Formula & Space group & Method & Remark & Result & expt. \\
\hline
cubic HoAlF$_6$ & Fm$\bar{3}$m & HSE06 & 4f levels left out & theoretical least direct gap 9.54 eV & - \\
rhombohedral SrPt(BO$_3$)$_2$ & R$\bar{3}$ & HSE06 & - & theoretical least direct gap 4.23 eV & - \\
Fr2PdH4 & P42/mnm & HSE06 & - & theoretical least direct gap 4.25 eV; theoretical band gap with spin-orbit coupling 4.22 eV; theoretical least direct gap with spin-orbit coupling 4.22 eV & - \\
zinc-blende ZnS & F-43m & r²SCAN+rVV10 & - & theoretical least direct gap 2.70 eV & band gap 3.68 eV (cubic, 298 K) \\
Rb8CrZr6Br20 & Fm-3m & r²SCAN+rVV10 & - & theoretical least direct gap 1.08 eV & - \\
orthorhombic Rb$_3$AuAt$_2$ & Immm & r²SCAN+rVV10 & - & theoretical least direct gap 3.67 eV; theoretical band gap with spin-orbit coupling 2.96 eV; theoretical least direct gap with spin-orbit coupling 3.06 eV & - \\
Mn3Al2Si3O12 & Ia-3d & HSEsol & - & theoretical least direct gap 5.41 eV & - \\
fluorite CaF$_2$ & - & B3LYP & - & theoretical least direct gap 9.76 eV & smallest direct gap 11.7 eV (fluorite, single crystal, Γ15-Γ1 interband transition, above exciton peak, reflection spectra) \\
orthorhombic CrSI & Pmmn & HSE06 & - & theoretical least direct gap 1.52 eV & - \\
NaSc(HPO4)2 & Cc & HSE06 & - & theoretical least direct gap 7.15 eV; theoretical band gap with spin-orbit coupling 7.11 eV & - \\
tetragonal MgCdGe$_2$As$_4$ & I$\bar{4}$ & HSE06 & - & theoretical least direct gap 1.12 eV; theoretical band gap with spin-orbit coupling 1.07 eV & - \\
monoclinic Na$_2$DyHoS$_4$ & P2/m & r²SCAN & 4f levels left out & theoretical least direct gap 2.67 eV & - \\
montroydite (HgO) & - & r²SCAN+rVV10 & - & theoretical least direct gap 1.87 eV; theoretical band gap with spin-orbit coupling 1.47 eV & band gap 2.2 eV \\
C20H13N3S & P-1 & HSE06 & - & theoretical least direct gap 3.17 eV; theoretical band gap with spin-orbit coupling 3.18 eV & - \\
monoclinic CuNb$_3$O$_8$ & P2$_1$/c & r²SCANh & - & theoretical least direct gap 1.61 eV; theoretical band gap with spin-orbit coupling 1.53 eV; density 5.63 g/cm³; energy above competing phases 18 meV/atom & smallest direct gap 1.45 eV (powder, optical absorption edge), band gap 1.3 eV (300 K) \\
α-LiBO$_2$ & - & HSE06 & - & theoretical least direct gap 7.46 eV; theoretical band gap with spin-orbit coupling 7.46 eV & optical gap 7.56 eV (vacuum-UV transmission cutoff) \\